First-principles data

Task: estimate the GW (G0W0@HSE06) result for NaCsPH (P3m1, no. 156).
Answer: theoretical smallest direct gap 2.882 eV

Task: estimate the HSE result for Pb4Cd2TeSSe4 (C2) (+1.6% biaxial strain in the (100) plane, other dimensions held).
Answer: theoretical smallest direct gap 1.244 eV

Q: What does HSE give for AlSc2CuO5 (P3m1, no. 156)?
A: The theoretical smallest direct gap is 1.488 eV and the median energy of the optical transitions is 9.010 eV.

Task: estimate the r²SCAN result for ordered Sn0.75Si0.25O2 (Immm, no. 71).
Answer: theoretical smallest direct gap 2.293 eV

Q: What does LAK give for SrCaSnO4 (Cmcm)?
A: The theoretical smallest direct gap is 3.905 eV.

Task: estimate the HISS+SOC result for Cs2TeCl4I2 (101) (I4/mmm, no. 139) (18.8 Å thin film).
Answer: theoretical smallest direct gap 2.660 eV

Q: What does TASK give for Pb2CaTe3 (Immm, no. 71) (uniaxially strained by -0.5% along [010])?
A: The theoretical smallest direct gap is 2.249 eV.

Task: estimate the DD-PBE0 result for Ca3Se2Te (P-3m1, no. 164) (under 3 GPa pressure).
Answer: theoretical smallest direct gap 3.217 eV

Q: What does optB88-vdW give for cubic strontium chloride (ε_biax = -4.5% in the (001) plane)?
A: The theoretical smallest direct gap is 5.124 eV.
As measured, unstrained SrCl2 (Fm-3m) has a band gap of 7.5 eV (Cl K and L2).

Task: estimate the DSH result for SnC2N2Se2 (P-1, no. 2) (under 2 GPa pressure).
Answer: theoretical smallest direct gap 3.251 eV

Task: estimate the HSE result for CdCu2SiSe2Te2 (Fmm2, no. 42).
Answer: theoretical smallest direct gap 1.161 eV

Task: estimate the r2SCANh result for TiO2 (P63/mmc) (at 4 GPa).
Answer: theoretical smallest direct gap 4.835 eV
As measured, TiO2 (anatase, I41/amd) at ambient pressure has a smallest direct gap of 3.98 eV (experiment quoted from earlier work).

Task: estimate the GW (G0W0@PBE) result for B4 magnesium sulfide.
Answer: theoretical smallest direct gap 5.107 eV

Task: estimate the GGA-PBEsol result for SnF3 (Fm-3m, no. 225).
Answer: theoretical smallest direct gap 3.279 eV

Q: What does CAM-B3LYP+SOC give for Mg3BeSe4 (R3m, no. 160)?
A: The theoretical smallest direct gap is 6.242 eV.

Q: What does r2SCAN0 give for C15H10O2 (P-1) (at 4.5 GPa)?
A: The theoretical smallest direct gap is 2.856 eV.

Task: estimate the LDA result for IrCsTe2 (R-3m, no. 166).
Answer: theoretical smallest direct gap 0.864 eV

Task: estimate the HSE result for CsBr2 (C2/m, no. 12).
Answer: theoretical smallest direct gap 3.235 eV

Task: estimate the GW (G0W0@r2SCAN) result for CaSrBa2S4 (Cmmm, no. 65).
Answer: theoretical smallest direct gap 3.897 eV

Q: What does DSH give for CO2 (P42/mnm) (at 8 GPa)?
A: The theoretical smallest direct gap is 12.17 eV.

Task: estimate the TM result for YLa3O8 (Cm, no. 8) (keeping the YLu3O8 lattice).
Answer: theoretical smallest direct gap 3.779 eV

Task: estimate the sX-LDA result for AlLaPAs (R3m, no. 160).
Answer: theoretical smallest direct gap 1.575 eV

Q: What does HSE give for Na2CsSbSe4 (I-42m, no. 121)?
A: The theoretical smallest direct gap is 2.733 eV.

Task: estimate the PBEsol+D3 result for C4H9N7 (P2_1/m, no. 11) (under 6 GPa pressure).
Answer: theoretical smallest direct gap 4.339 eV

Task: estimate the GGA-PBEsol result for ordered CdS0.75Te0.25 (010) (Cm, no. 8) (4.2 Å thin film).
Answer: theoretical smallest direct gap 2.334 eV

Task: estimate the HSE result for CuLi5O4 (100) (C2/m, no. 12) (6.7 Å thin film).
Answer: theoretical smallest direct gap 2.389 eV

Task: estimate the HSE06+D3 result for zirconium disulfide (P6_3mc, no. 186) (ε_biax = +1% in the (0001) plane).
Answer: theoretical smallest direct gap 2.527 eV, hole mass (harmonic mean over directions) 0.858 m_e, energy relative to the unstrained cell 2.138 meV/atom and mean in-plane stress, positive in tension 1.531 GPa

Q: What does HSE12s+SOC give for Sb2AsS2 (C2/m, no. 12) (under 1 GPa pressure)?
A: The theoretical smallest direct gap is 0.629 eV.

Q: What does optPBE-vdW give for MgB2SeS3 (Cm) (+2.25% biaxial strain in the (100) plane)?
A: The theoretical smallest direct gap is 2.179 eV.

Q: What does HSEsol give for AgGaO2 (Pna21)?
A: The theoretical smallest direct gap is 1.784 eV and the median energy of the optical transitions is 8.684 eV.
As measured, it has a band gap of 2.18 eV (β, cristobalite structure).

Q: What does r²SCAN give for Al2B4N3P3 (C222, no. 21) (under uniaxial strain of +3% in the [100] direction, other dimensions fixed)?
A: The theoretical smallest direct gap is 0.980 eV.

Task: estimate the WC result for LiBSe2 (I-42d, no. 122) (under 1.5 GPa pressure).
Answer: theoretical smallest direct gap 1.836 eV